Laboratory data

Q: What unit-cell volume has been measured for TiSe2 (octahedral, P-3m1, 3 atoms per cell)?
A: 64.98 Å³.

Task: give the experimental result for ScAlZn4O7 ((1,4)-type, P63/mmc, Z = 2).
Answer: unit-cell volume 296.5 Å³

Q: What unit-cell volume has been measured for CaBiAu (F-43m, Z = 4, diffraction)?
A: 321.6 Å³.

Q: What unit-cell volume has been measured for CeAgSb2 (P4/nmm, Z = 2, single crystal, single-crystal XRD)?
A: 204.2 Å³.

Q: What unit-cell volume has been measured for KCa9CoP7O28 (R3c, hexagonal axes, Z = 6, diffraction)?
A: 3468 Å³.

Q: What unit-cell volume has been measured for Ni3Se4 (Fd-3m, Z = 8, X-ray diffraction)?
A: 982.1 Å³.

Q: What unit-cell volume has been measured for BeH8N2F4 (Pnma, 60 atoms per cell, 200 K, diffraction)?
A: 460 Å³.

Q: What unit-cell volume has been measured for Fe2O3 (R-3c, hexagonal axes, Z = 6)?
A: 302.7 Å³.

Q: What unit-cell volume has been measured for TaS2 (1T, P-3m1, Z = 1)?
A: 57.34 Å³.

Q: What unit-cell volume has been measured for GaMo3 (Pm-3n, 8 atoms per cell, 65 K, diffraction)?
A: 120.5 Å³.

Q: What unit-cell volume has been measured for KCoO2 (tetragonal, P4/nmm, 8 atoms per cell, powder diffraction)?
A: 114.8 Å³.

Task: give the experimental result for AuCu3 (auricupride, Pm-3m, Z = 1, synthetic).
Answer: unit-cell volume 52.86 Å³

Q: What unit-cell volume has been measured for VH14C4N2O2F4 (P-1, 54 atoms per cell, 125 K, diffraction)?
A: 432.1 Å³.

Q: What unit-cell volume has been measured for TiCo (CsCl type (B2), Pm-3m, 2 atoms per cell)?
A: 26.89 Å³.

Q: What unit-cell volume has been measured for CuInS2 (I-42d, Z = 4, single crystal, powder X-ray diffraction)?
A: 339.4 Å³.

Task: give the experimental result for FeS (P-62c, Z = 12, diffraction).
Answer: unit-cell volume 362.7 Å³

Task: give the experimental result for Ba8V7O22 (R-3m, hexagonal axes, 111 atoms per cell, diffraction).
Answer: unit-cell volume 1654 Å³

Task: give the experimental result for CeGa6Pd (P4/mmm, 8 atoms per cell, single crystal, single-crystal X-ray diffraction).
Answer: unit-cell volume 149.9 Å³

Task: give the experimental result for NiSbS (P213, Z = 4, diffraction).
Answer: unit-cell volume 206.4 Å³

Task: give the experimental result for BaP4Au2 (Fddd, 56 atoms per cell, 293 K, diffraction).
Answer: unit-cell volume 1262 Å³

Task: give the experimental result for K2Mg(CO3)2 (R-3m, hexagonal axes, Z = 3, single crystal, synchrotron single-crystal XRD).
Answer: unit-cell volume 397.7 Å³

Task: give the experimental result for C18H20CuN2O4 (P-1, 45 atoms per cell, 100 K, diffraction).
Answer: unit-cell volume 406.1 Å³

Task: give the experimental result for Cu3VS4 (cubic, P-43m, Z = 1).
Answer: unit-cell volume 157.3 Å³

Q: What unit-cell volume has been measured for EuGe3 (P63/mmc, 8 atoms per cell, 293 K, synchrotron powder XRD)?
A: 176.2 Å³.